* CuPt-ordered InAs0.5P0.5: r2SCAN+rVV10 principal component of the electric field gradient at the arsenic site 1.37 ×10²¹ V/m², arsenic electric field gradient (EFG) asymmetry parameter 0.00, size of the As NMR quadrupolar coupling CQ 10.3 MHz, highest NQR transition frequency for As 5.15 MHz, principal component of the electric field gradient at the phosphorus site -0.59 ×10²¹ V/m², phosphorus electric field gradient (EFG) asymmetry parameter 0.00
* anatase TiO2: DD-RSH-CAM theoretical band gap 4.65 eV; vs measured: band gap 3.2 eV (anatase, bulk)
* VCs4S4 [P42/nmc, no. 137]: a test of r2SCAN+rVV10's magnetic order (no splitting calculated) (remark: not an altermagnet) average altermagnetic spin splitting (HSE06) 0.000 eV
* PuLiCs2Cl6 [Fm-3m, no. 225]: r2SCAN+U Pu-projected spin moment magnitude from a calculation with spin-orbit coupling 4.54 μB, total spin moment M_spin with spin–orbit coupling (SOC) 4.85 μB per formula unit
* Al4Au3Sr2Sb [P-4m2, no. 115]: r²SCAN E_f -0.62 eV per atom
* β-pyrochlore Os2KO6: r²SCAN d ln μ/d ln V of the magnetic moment μ 1.27, B 131 GPa; vs measured: bulk modulus 154 GPa (295 K, synchrotron powder XRD in a diamond anvil cell to 32.5 GPa)
* C7H19Cl2N3OPtS [Cc]: r2SCAN+rVV10 electron density-of-states effective mass 8.7 m_e, 300 K effective density of conduction-band states NC 6.5e+20 per cm³, splitting between the lowest and second-lowest conduction bands 0.00 eV, effective mass (holes) 36 m_e, hole DOS effective mass 15 m_e, effective density of states for holes at T = 300 K 1.5e+21 per cm³
* Ru3Sr2O8 [C2/m, no. 12]: HSE theoretical band gap 1.90 eV
* double perovskite TaInBa2O6, Co_Ta: HSE trap level Et − Ev (3+/2+) 0.16 eV, trap depth Ec − Et (3+/2+) 5.72 eV, trap level Et − Ev (2+/0) 0.83 eV, trap depth Ec − Et (2+/0) 5.05 eV, trap level Et − Ev (0/−) 1.03 eV, trap depth Ec − Et (0/−) 4.85 eV
* ZnPbRb2I6 [R3, no. 146]: r2SCAN+rVV10 average partial charge on rubidium by Bader partitioning 0.85 e, average partial charge on lead by Bader partitioning 0.95 e, average partial charge on zinc by Bader partitioning 0.82 e, average partial charge on iodine by Bader partitioning -0.58 e
* KNa2BiI6 [C2]: r2SCAN+rVV10 n(K 3p) per atom summed over filled states 6.0, barycentre of the filled part of the K 3p band referenced to the valence band edge Ev -12.43 eV, n(Bi 6s) per atom summed over filled states 2.0, barycentre of the filled part of the Bi 6s band referenced to the valence band edge Ev -9.87 eV, n(Bi 6p) per atom summed over filled states 2.3, n(I 5p) per atom summed over filled states 5.5
* ScKO2 [R-3m, no. 166]: r²SCAN E_hull 0.0 meV per atom, atomization energy per atom 5.66 eV per atom, density 3.53 g/cm³; vs measured: density 3.46 g/cm³ (α-NaFeO2 type, powder)
* Ni2ZrP2 [I4/mmm, no. 139], (100) biaxial strain, ε∥ = +1%, ε⊥ = 0: CHGNet 0.3.0 (machine-learned potential) lowest optical phonon frequency at Γ (imaginary shown as negative) -49.17 cm^-1
* eta-Nb3Fe3N [Fd-3m]: r²SCAN largest atom-resolved magnetic moment 2.74 μB, magnetization 0.87 T, magnitude of the spin polarization at the Fermi level 89 %, ferromagnetic stabilization energy relative to the lowest competing magnetic order 87 meV per magnetic atom
* monolayer BiOI on Cu(110): r2SCAN+rVV10 unrelaxed W_sep 0.637 J m⁻², interlayer distance 2.48 angstrom, WF of the contact 4.44 eV
* pyrite-type NiS2 [Pa-3]: rVV10 spin magnetic moment μS on the nickel atom 0.76 μB; vs measured: ordered moment 1.17 μB (for Ni, 4.2 K, neutron powder diffraction)